- KBeInCl4 (P21/m): r2SCAN+rVV10 formation energy -1.7 eV atom⁻¹
- SrIrVO₆ (C2, #5): DFT-r2SCAN magnetization M 0.0 μB/atom
- MnFe₄SiB₂ (I4/mcm, #140): DFT-r2SCAN phonon free energy Fph(50 K) 60 meV atom⁻¹, phonon free energy Fph(100 K) 59 meV atom⁻¹, phonon free energy Fph(200 K) 51 meV atom⁻¹, phonon free energy Fph(298 K) 35 meV atom⁻¹, phonon free energy Fph(600 K) -51 meV atom⁻¹, phonon free energy Fph(1000 K) -223 meV atom⁻¹
- La4Al3In (C2/m): PET-OMAD-S (machine-learned potential) V/N 26 A^3/atom
- K3SbSe4 (R3c): r2SCAN+rVV10 square root of the c-axis mean-square displacement (MSD) of K at 298 K 0.217 Å, root mean square atomic displacement (K, ⊥ c, 298 K) 0.196 Å, square root of the c-axis mean-square displacement (MSD) of Sb at 298 K 0.134 Å, root mean square atomic displacement (Sb, ⊥ c, 298 K) 0.136 Å, square root of the c-axis mean-square displacement (MSD) of Se at 298 K 0.162 Å, root mean square atomic displacement (Se, ⊥ c, 298 K) 0.163 Å
- Cu₆AgAu₅ (Cmmm, #65): DFT-r2SCAN DOS at EF 0.29 per eV per atom
- Ca₃MgO₄ (Cmmm, #65), under uniaxial strain of -0.8% in the [001] direction: r2SCAN+D3(BJ) static k value 16; vs measured: Ca3MgO4 (alloy, Fm-3m): static permittivity = 10 (film, 15 nm, capacitance-voltage)
- CaSc2Te4 (P2/m): HSE06 + SOC conductivity-to-relaxation-time ratio (undoped, most conductive direction, 300 K) 4.7e-05 ×10¹⁸ per Ω m s, conductivity-to-relaxation-time ratio (undoped, most conductive direction, 600 K) 0.026 ×10¹⁸ per Ω m s, conductivity-to-relaxation-time ratio (undoped, most conductive direction, 900 K) 0.29 ×10¹⁸ per Ω m s, electrical conductivity divided by relaxation time (undoped, second-best conducting axis, 300 K) 4e-05 ×10¹⁸ per Ω m s, electrical conductivity divided by relaxation time (undoped, second-best conducting axis, 600 K) 0.022 ×10¹⁸ per Ω m s, electrical conductivity divided by relaxation time (undoped, second-best conducting axis, 900 K) 0.24 ×10¹⁸ per Ω m s
- hexagonal zinc sulfide (101̄0) [4H polytype]/KNdS₂(0001): r2SCAN+rVV10 interface separation energy 0.16 J/m^2, smallest cross-interface atomic separation 3.22 Å, interface dipole potential 0.91 eV
- Cu₂InGaO₄ (P3̄m1, #164): DFT-r2SCAN κ_lat along the a axis at 300 K from the phonon Boltzmann equation in r2SCAN 9.95 W/(m·K), component of the lattice thermal conductivity tensor along b at 300 K (DFT-r2SCAN, BTE) 9.95 W/(m·K), c-axis phonon thermal conductivity κph at T = 300 K (Boltzmann transport equation, r²SCAN meta-GGA) 21.44 W/(m·K), phonon mean free path at which the normalized cumulative κL reaches 0.5 (BTE with r2SCAN, T = 300 K) 73.3 nm, isotropic average of the lattice thermal conductivity tensor at 300 K without isotopic disorder (phonon Boltzmann equation, r2SCAN meta-GGA) 14.03 W/(m·K), four-phonon contribution to the total scattering rate of heat-carrying phonons at 300 K (BTE, r2SCAN) 9.8 %
- C9H11NO5 (P21): r2SCAN+rVV10 shear elastic modulus 7.1 GPa, Young's modulus E 18.4 GPa, ν 0.30, density ρ 1.61 g/cc, bulk modulus under hydrostatic loading 14.8 GPa, AU 1.1
- NiSi₃P₄ (I4̄2m, #121): r2SCAN + SOC (remark: The undoped crystal's own electrons and holes change the coefficient by 10 μV/K or more up to 10¹⁹ per cm³ at 600 K and up to 10²⁰ at 900 K, and the second set's often at heavier doping and lower temperature too. Those values hang on the gap, and on giving electrons and holes the same relaxation time. r2SCAN usually makes a gap too narrow. HSE06 gives these bands a gap of 0.90 eV) intrinsic S at T = 300 K (DOS scattering model) 233 μV/K, intrinsic S at T = 600 K (DOS scattering model) 47 μV/K, intrinsic S at T = 900 K (DOS scattering model) -19 μV/K
- hexagonal zinc metatitanate: DFT-HSE06 calculated lowest direct bandgap 4.79 eV; vs measured: band gap = 3.1 eV
- La₂Pd₃Ga₄Al (P4̄m2, #115): DFT-r2SCAN C_abs/V of a small sphere in water (400–700 nm) 23 μm²/μm³, C_abs/V of a small sphere in water (700–1350 nm) 5.6 μm²/μm³
- C₆H₁₈N₈O₆S₂ (P1̄, #2), (001) in-plane biaxial strain of -1.2%: rVV10 electron effective mass m* 2.28 mₑ
- Sc₄HfCu₅ (P4/mmm, #123): DFT-r2SCAN CIELAB lightness L* 69, CIELAB red-green coordinate a* 3, CIELAB b* 12, chroma C* 13
- O3-NaRhO₂, point defect Rhᵢ: r2SCAN with HSE06 band edges ZPL for capture of a valence-band hole (initial charge state 0) 1.85 eV, Franck–Condon shift for hole capture at charge 0 0.24 eV, mean energy of the phonons coupled to hole capture by a centre of charge 0 38 meV, lower bound to the Huang-Rhys S factor for hole capture at a centre in charge state 0 6.3, PL band maximum ħω_max for radiative capture of a VBM hole in charge state 0 1.61 eV
- ZnIrNbO₆ (P4₂nm, #102): DFT-r2SCAN magnitude of ms(Ir) with SOC 0.64 μ_B
- ZnBr2 (I41/acd): r2SCAN and r2SCAN+rVV10 high-frequency dielectric constant 3.43, phonon contribution to the static permittivity 1.68, index of refraction 1.85, double refraction 0.019, optical reflectivity at photon energies below Eg 0.089, electronic part of the polarisability (αel) 9.16 Å³ per formula unit; vs measured: refractive index = 1.818 (at 589 nm)
- FeBr2·4H2O (P21/c): r2SCAN+U+rVV10 rms vibrational amplitude of Fe in the a direction at 298 K 0.137 Å, root mean square displacement (RMSD) of Fe along the crystallographic b axis at 298 K 0.147 Å, square root of the c-axis mean-square displacement (MSD) of Fe at 298 K 0.133 Å, rms vibrational amplitude of O in the a direction at 298 K 0.177 Å, root mean square displacement (RMSD) of O along the crystallographic b axis at 298 K 0.192 Å, square root of the c-axis mean-square displacement (MSD) of O at 298 K 0.152 Å
- glassy Sb₀.₃₃Te₀.₃₅Se₀.₃₂: r2SCAN+rVV10 (remark: a learned potential made the glass; this method failed its lab check; its conductivities tend to be low) Allen–Feldman thermal conductivity κAF at T = 100 K 0.157 W/(m·K), Allen–Feldman thermal conductivity κAF at T = 150 K 0.165 W/(m·K), Allen–Feldman thermal conductivity κAF at T = 200 K 0.168 W/(m·K), Allen–Feldman thermal conductivity κAF at T = 250 K 0.170 W/(m·K), Allen–Feldman thermal conductivity κAF at T = 400 K 0.172 W/(m·K), Allen–Feldman thermal conductivity κAF at T = 500 K 0.172 W/(m·K)
- Mg₃PdIn₃ (P6₃/mmc, #194): DFT-r2SCAN real part of the dielectric function at 633 nm -20, imaginary part of the dielectric function at 633 nm 25
- Hf2ZrN2 (R3m): PET-OMat-S (machine-learned potential) V/N 14 A^3/atom
- LiAg₃HfTe₄ (P4̄3m, #215): r2SCAN + SOC energy separation between the VBM and the split-off band 0.30 eV, spin splitting of the valence band 2 meV, energy separation of the spin-split conduction bands 33 meV, k-linear conduction-band spin-splitting coefficient 0.41 eV Å